First-principles data

When V3Cu (space group Cmmm, No. 65) (P = 20 GPa) is calculated with HSEsol, the mean atomic volume is 11.3 A^3/atom.

When the Si 2p core level of hexagonal WSi2 (space group P6222) (reference: silicon, in space group 227) is calculated with DFT (r2SCAN), the core-electron binding energy (CEBE) measured from the VB top is 100.33 eV, the core-electron binding energy shift (ΔCEBE) is 1.54 eV, the core-level shift excluding final-state screening is 1.67 eV and the final-state contribution to the core-level shift is -0.13 eV.

When a neutral vacancy on the Se sublattice (V_Se) in a sheet of CaMgP2Se6 (30-site supercell) is calculated with DFT (PBEsol) (remark: doubtful), the electron affinity χ is 4.12 eV.

We ran r2SCAN with HSE06 band edges on substitutional K on the Ba site (K_Ba) in double perovskite barium yttrium tantalate (space group Fm-3m, No. 225) (under the most favorable growth conditions for the defect) (remark: The perfect crystal gains by a distortion that a defect or a carrier set off in another calculation, so it is probably unstable at 0 K, and these numbers are for the undistorted form) and found that its formation energy at the VBM for charge state -1 is 1.79 eV.

We ran hybrid DFT (HSE06) on Ag2CdSiTe3S (space group Cm, No. 8) and found that its computed energy gap is 1.19 eV.

When the CaSO4(100)/ScVO4(100) heterojunction is calculated with r2SCAN+rVV10 with HSE06 band edges, the hole barrier from CaSO4 into ScVO4 is -0.485 eV and the electron barrier from ScVO4 into CaSO4 is 3.59 eV.

When Ba2TiO4(10-1) grown on CuGaS2(110) is calculated with r2SCAN+rVV10, the interfacial work of separation is 1.13 J/m², the shortest nearest-neighbor distance across the interface is 1.84 Å and the interface dipole Δ is -2.81 eV.

When Mg6AlSn (space group P4/mmm, No. 123) is calculated with PET-OMat-S (machine-learned potential), the lowest q = 0 optical phonon frequency ν_opt (minus sign if imaginary) is 82.84 1/cm.

When Sn2Te3 (space group P-1, No. 2) is calculated with r2SCAN+rVV10, the elastic shear modulus is 10.0 GPa, the tensile modulus is 25.1 GPa, the transverse contraction ratio is 0.26, the density is 6.09 g/cc, the bulk modulus of elasticity is 16.3 GPa and the elastic anisotropy (universal index) is 2.9.

When cubic TaN(100) grown on MgSe2(100) is calculated with r2SCAN+rVV10, the shortest nearest-neighbor distance across the interface is 2.66 Å and the interface dipole Δ is -2.19 eV.

When W3Fe on amorphous Al2O3 is calculated with DFT (r2SCAN) (remark: a learned potential made the glass), the work function of the metal surface exposed by separating the interface is 4.243 eV and the W_sep (unrelaxed) is 2.472 J/m².

When Hf2CrMn3 (space group R-3m) (-0.75% uniaxial strain along [1-100]) is calculated with DFT (r2SCAN) (remark: doubtful), the net magnetic moment μ is 0.58 μB per atom.

When FeTeS (space group Pmn2_1, No. 31) is calculated with DFT (r2SCAN), the root-mean-square displacement of Fe along one axis at 298 K is 0.059 Å, the root-mean-square displacement of Te along one axis at 298 K is 0.059 Å and the root-mean-square displacement of S along one axis at 298 K is 0.065 Å.

When NdCo4B (space group P6/mmm, No. 191) is calculated with DFT (r2SCAN), the mean atomic volume is 12.8 A^3/atom. In the lab, NdCo4B (P6/mmm) shows a volume of 12.84 Å³/atom (diffraction).

We ran DFT (r2SCAN) on Mo3Ir (space group Pm-3n) and found that its unit-cell edge length a is 4.968 Å, its density is 13.01 g/cc, its average nearest-neighbor distance ⟨dNN⟩ is 2.557 Å and its mean interatomic distance between iridium and its 12 nearest neighbouring atoms is 2.777 Å. Measurements on it find a = 4.968 Å (A15).

We ran DFT (r2SCAN) on Sc2PtAl8 (space group P4/mmm, No. 123) and found that its formation energy per atom is -0.60 eV/atom.

We ran PET-OMat-S (machine-learned potential) on Ru2Co11NiZn2 (space group I4/mmm, No. 139) (+2% isotropic strain within the (001) plane) and found that its mean atomic volume is 11.6 A^3/atom.

When LaTa5N4 (space group C2/m, No. 12) is calculated with DFT (r2SCAN), the density is 13.36 g/cc, the E_hull (compound itself excluded from the hull) is 62 meV per atom, the cohesive energy (E_coh) is 7.45 eV/atom and the DOS at the Fermi level is 0.29 per eV per atom.

When Mg5AgGa6 (space group Immm) is calculated with DFT (r2SCAN), the resistivity × MFP, worst axis is 9.53 ×10⁻¹⁶ Ω m².

We ran r2SCAN+U on MgMnO3 (space group Pnma, No. 62) (at a temperature of 300 K) and found that its cubic anharmonic force as a percentage of the harmonic force at classical thermal displacements is 13, its percentage share of four-phonon interactions in the scattering of heat-conducting phonons is 17 and its coherence contribution to lattice thermal conductivity in percent is 11.

When Ba5Ca7 (space group Pmm2, No. 25) is calculated with DFT (r2SCAN), the barium 5d density of states at the Fermi energy per eV per barium atom is 1.06 and the calcium 3d density of states at the Fermi energy per eV per calcium atom is 0.48.

When HfZrAgAu (space group P4mm) is calculated with DFT (r2SCAN), the ε2 at 0.5 eV excluding the intraband (Drude) term is 7.4, the ε2 at 0.75 eV excluding the intraband (Drude) term is 5.9, the ε2 at 1 eV excluding the intraband (Drude) term is 15, the ε2 at 1.25 eV excluding the intraband (Drude) term is 26, the ε2 at 1.5 eV excluding the intraband (Drude) term is 25 and the ε2 at 2 eV excluding the intraband (Drude) term is 21.

When Fe5RhPt2 (space group I4/mmm, No. 139) is calculated with PBEsol+DMFT, the maximum PM-phase persistent d-shell moment is 2.166 μ_B and the maximum equal-time d-shell moment is 2.571 μ_B.

We ran DFT (r2SCAN) on the 193Ir Mössbauer effect in Ba4TiIr3O12 (space group R-3m, No. 166) and found that its average Mössbauer isomer shift (IS) referenced to iridium metal is -0.93 mm/s.

When KNa2P (space group Pmmn) is calculated with PET-OMat-S (machine-learned potential), the mean atomic volume is 28.8 A^3/atom.

We ran DFT (PBEsol) on CdZn3Se2Te2 (space group Pm, No. 6) (-1.2% isotropic strain within the (010) plane) (remark: without LO-TO splitting) and found that its highest Γ-point phonon frequency is 218 1/cm.

We ran r2SCAN+U on Mn2TeO6 (space group P4_2/mnm, No. 136) and found that its elastic shear modulus is 74.2 GPa, its tensile modulus is 195 GPa, its transverse contraction ratio is 0.31, its density is 5.61 g/cc, its bulk modulus of elasticity is 169 GPa and its elastic anisotropy (universal index) is 1.8. As measured, it has a density of 5.69 g/cm³ (trirutile, powder, 293 K, pycnometry).

We ran DFT (r2SCAN) on Sr2Pt6SiB (space group R-3m, No. 166) and found that its density of states at the Fermi energy including spin-orbit interaction is 0.23 per eV per atom.

When K2GaAsI6 (space group R3, No. 146) is calculated with r2SCAN+rVV10, the distance to the convex hull is 157 meV per atom, the cohesive energy (E_coh) is 2.46 eV/atom, the density is 4.20 g/cc and the formation energy with SOC is -0.784 eV/atom.

When trigonal La2O3(0001) grown on InSb(100) is calculated with r2SCAN+rVV10, the interfacial work of separation is 0.495 J/m², the shortest nearest-neighbor distance across the interface is 2.20 Å and the interface dipole Δ is -0.900 eV.

When BaSb2 (space group P21/m) is calculated with r2SCAN + spin-orbit coupling (remark: The undoped crystal's own electrons and holes change the coefficient by 10 μV/K or more up to 10²⁰ per cm³ at 300 K, up to 10²⁰ at 600 K and up to 10²⁰ at 900 K, and the second set's often at heavier doping and lower temperature too. Those values, of which some even have their sign reversed, hang on the overlap, and on giving electrons and holes the same relaxation time. r2SCAN can close a real gap. HSE06 gives these bands no gap), the Seebeck coefficient α (undoped, direction of maximum σ, T = 300 K) is -62 μV/K, the Seebeck coefficient α (undoped, direction of maximum σ, T = 600 K) is -67 μV/K, the Seebeck coefficient α (undoped, direction of maximum σ, T = 900 K) is -63 μV/K, the 300 K undoped thermopower along the axis of second-highest σ is 61 μV/K, the 600 K undoped thermopower along the axis of second-highest σ is 68 μV/K and the 900 K undoped thermopower along the axis of second-highest σ is 49 μV/K.

When bismuth diselenide (space group C2/m, No. 12) (at a temperature of 300 K) is calculated with r2SCAN+rVV10, the median free path ℓ of the phonons that carry heat is 22 nm, the thermal-conductivity-weighted median phonon group velocity is 1.5 km/s and the median τ of heat-carrying phonons is 15 ps.